Simulation summary

formula	space group	system	theory	remark	result	experiment
ZnZr3	Pm-3n	-	r2SCAN meta-GGA	-	theoretical band gap 0.0 eV	-
AgBa6Rh	R-3	-	r2SCAN meta-GGA	-	ρ × λ (worst axis) 57.5 ×10⁻¹⁶ Ω m²; spin polarisation of the current 5 %	-
Be2C	Fm-3m	P on C's site	HSE06 hybrid DFT	-	(0/+1) CTL above the VBM 1.89 eV; (0/+1) CTL below the CBM 0.02 eV	-
Hf3La	Cmmm	-	DFT (PBEsol)	-	crystallographic density Dx 11.86 g cm⁻³; mean nearest-neighbour (NN) spacing 3.192 Å; lattice constant a 6.383 Å; b 9.210 Å; c-axis lattice parameter 3.212 Å; avg. NN distance at the Hf site (12 neighbors) 3.220 Å	-
strontium selenite (SrSeO3)	P2_1/c	-	r2SCAN+rVV10	-	energy above the convex hull 71 meV/atom; cohesive energy 4.68 eV atom⁻¹; crystallographic density Dx 4.76 g cm⁻³	-
BiCLa4Sn	Cmcm	-	r2SCAN meta-GGA	-	modulus of the bismuth nuclear quadrupole coupling e²Qq/h 142 MHz; frequency of the uppermost Bi NQR line 22.5 MHz	-
Lu2TiO5	Cmcm	-	r2SCAN shifted to the HSE06 gap	-	E_onset (direct absorption, α = 1/μm) 5.01 eV; theoretical excess of the optical onset over the energy gap 0.21 eV; E_onset (direct absorption, α = 10/μm) 5.21 eV; α at 589 nm (direct transitions only) 0.00 per μm; limiting efficiency of a 0.5-micrometre-thick solar cell based on the direct absorption spectrum 0.0 %	-
O6PtSr4	R-3c	-	r2SCAN meta-GGA	-	effective mass of holes in the a–b plane 3.6 m0; hole effective mass along c 2.6 m0	-
lithium hydroselenide (LiHSe)	Ama2	-	optPBE-vdW	-	lowest zone-centre optic mode frequency (negative when imaginary) 80.34 1/cm	-
F6K2MnNa	I4/mmm	-	r2SCAN+U	-	fully spin-polarised energy range at the top of the valence band 2.30 eV; absolute difference between majority- and minority-spin CBM energies 2.05 eV	-
AgSbTe2	R-3m	holes	r2SCAN with spin–orbit coupling	The undoped crystal's own electrons and holes change the coefficient by 10 μV/K or more up to 10²¹ per cm³ at 300 K, up to 10²¹ at 600 K and up to 10²¹ at 900 K, and the second set's often at heavier doping and lower temperature too. Those values hang on the overlap, and on giving electrons and holes the same relaxation time. r2SCAN can close a real gap. HSE06 gives these bands no gap	peak thermoelectric power factor per relaxation time at 300 K 10 ×10¹⁰ W/(m K² s); peak thermoelectric power factor per relaxation time at 600 K 25 ×10¹⁰ W/(m K² s); peak thermoelectric power factor per relaxation time at 900 K 32 ×10¹⁰ W/(m K² s)	-
FH3MgRb2	Immm	-	r2SCAN meta-GGA	-	number of 4p electrons per rubidium atom in filled states 6.0; occupied Rb 4p band center relative to the valence band maximum -10.18 eV; number of 1s electrons per hydrogen atom in filled states 1.7; occupied H 1s band center relative to the valence band maximum -1.08 eV; number of 2p electrons per fluorine atom in filled states 5.9; occupied F 2p band center relative to the valence band maximum -4.46 eV	-
AuGe3La2Pd4	P-4m2	-	r2SCAN meta-GGA	-	number of 5d electrons per lanthanum atom in filled states 2.0; La 5d-band center vs. EF (occupied states) -2.58 eV; number of 4f electrons per lanthanum atom in filled states 0.2; La 4f-band center vs. EF (occupied states) -2.01 eV; number of 4d electrons per palladium atom in filled states 9.3; Pd 4d-band center vs. EF (occupied states) -3.43 eV	-
CdPtRb2	Cmcm	-	r2SCAN meta-GGA	-	ΔEf -0.1 eV atom⁻¹	-
hexagonal La2O3	P-3m1	Ge on La's site next to interstitial H	HSE06 hybrid DFT	-	total magnetic moment in charge state +2 0 μ_B	-
Ba3In2Sn4	C2/m	-	HSE06 hybrid DFT	-	theoretical band gap 0.0 eV	-
AgF2Ni	R-3m	-	r2SCAN+U+rVV10	-	Vzz at the F nucleus -2.61 ×10²¹ V/m²; EFG asymmetry parameter η at the F site 0.00	-
cupric iodate (Cu(IO3)2)	P2_1	-	r2SCAN+U	-	crystallographic density Dx 5.19 g cm⁻³; energy above the convex hull of competing phases -60 meV/atom	density 5.275 g/cm³ (α, monoclinic)
germanium ditelluride (GeTe2)	Fdd2	-	r2SCAN meta-GGA	-	volume 38 Å3/atom	-
hexagonal pentatitanium trisilicide	-	-	vdW-DF3-opt2	-	elastic stiffness c33 275 GPa; elastic stiffness c44 93.6 GPa; elastic stiffness c66 85.5 GPa	C33 268 GPa (hexagonal Ti5Si3, 298 K), C44 93 GPa (hexagonal Ti5Si3, 298 K), C66 89.3 GPa (single crystal, rectangular parallelepiped resonance)
MgPtSrZn2	Imm2	-	r2SCAN meta-GGA	-	shear modulus μ 23.2 GPa; Young's modulus of elasticity 61.5 GPa; negative ratio of transverse to axial strain 0.32; crystallographic density Dx 6.87 g cm⁻³; bulk modulus of elasticity 58.0 GPa; universal anisotropy index (5G_V/GR + KV/KR − 6) 0.27	-
AuLi2Sn	F-43m	-	r2SCAN, from the optical spectrum	-	Drude plasma frequency 6.81 eV	-
O6PbSn2Sr	R3	-1.6% strain applied along the [0001] axis	DFT (PBEsol)	-	lowest zone-centre optic mode frequency (negative when imaginary) 90.68 1/cm; relative permittivity εr (electronic contribution, averaged over directions) 4.828; long-wavelength index of refraction (isotropic average) 2.197; birefringence n∥ − n⊥ relative to the optic axis -0.013	-
AsInN2Ti4	P-6m2	-	r2SCAN meta-GGA	-	interband imaginary permittivity ε″ at 0.5 eV 71; interband imaginary permittivity ε″ at 0.75 eV 43; interband imaginary permittivity ε″ at 1 eV 34; interband imaginary permittivity ε″ at 1.25 eV 28; interband imaginary permittivity ε″ at 1.5 eV 24; interband imaginary permittivity ε″ at 2 eV 20	-